Calculated properties

chalcopyrite CuGaTe2 in I-42d, -0.5% uniaxial strain along [110]
functional: DFT (PBEsol)
cell volume per atom: 26.7 A^3/atom

MgPb4Se5 in R-3m, no. 166
functional: r²SCAN+rVV10
cell volume per atom: 27.2 A^3/atom

Pt3Sc2Zn in P-3m1, no. 164
functional: DFT (r2SCAN)
cell volume per atom: 16.5 A^3/atom

Mg2CdZnO4 in R3m
functional: DFT (PBEsol)
cell volume per atom: 10.3 A^3/atom

Cd2SeTe2Zn in Cmc2_1, no. 36
functional: PET-MAD-S 1.6 (machine-learned potential)
cell volume per atom: 30.6 A^3/atom

GeIn2Te6 in C2/c, no. 15
functional: r²SCAN+rVV10
cell volume per atom: 37.6 A^3/atom

ZnAl2Se4 in P-42m
functional: hybrid DFT (HSE06)
cell volume per atom: 24.0 A^3/atom
experiment: ZnAl2Se4 (I-4): volume = 23.58 Å³/atom (diffraction)

Cl6In2Ti in P-3m1, no. 164
functional: rev-vdW-DF2
cell volume per atom: 25.7 A^3/atom

AgCaCuLa in F-43m, no. 216
functional: DFT (r2SCAN)
cell volume per atom: 24.8 A^3/atom

chalcopyrite AgGaSe2 in I-42d, at 6 GPa
functional: MACE-MPA-0 (machine-learned potential)
cell volume per atom: 23.3 A^3/atom
experiment: AgGaSe2 (I-42d) at ambient pressure: volume = 24.42 Å³/atom (diffraction)

AgAlTe2 in R-3m
functional: DFT (r2SCAN)
cell volume per atom: 30.0 A^3/atom
experiment: AgAlTe2 (I-42d): volume = 29.31 Å³/atom (diffraction)

Ca2O4V in Pbam, no. 55, spins ferromagnetic
functional: DFT (PBEsol)
cell volume per atom: 11.8 A^3/atom

sodium trichloromercurate in Pnma, no. 62
functional: r²SCAN+rVV10
cell volume per atom: 25.9 A^3/atom

Mg4NiPd in P4/mmm, no. 123
functional: DFT (r2SCAN)
cell volume per atom: 17.1 A^3/atom

Mo2V2C3 in R3m
functional: PET-OMAD-S (machine-learned potential)
cell volume per atom: 10.3 A^3/atom

AlY in Cmcm, no. 63
functional: MACE-MPA-0 (machine-learned potential)
cell volume per atom: 24.4 A^3/atom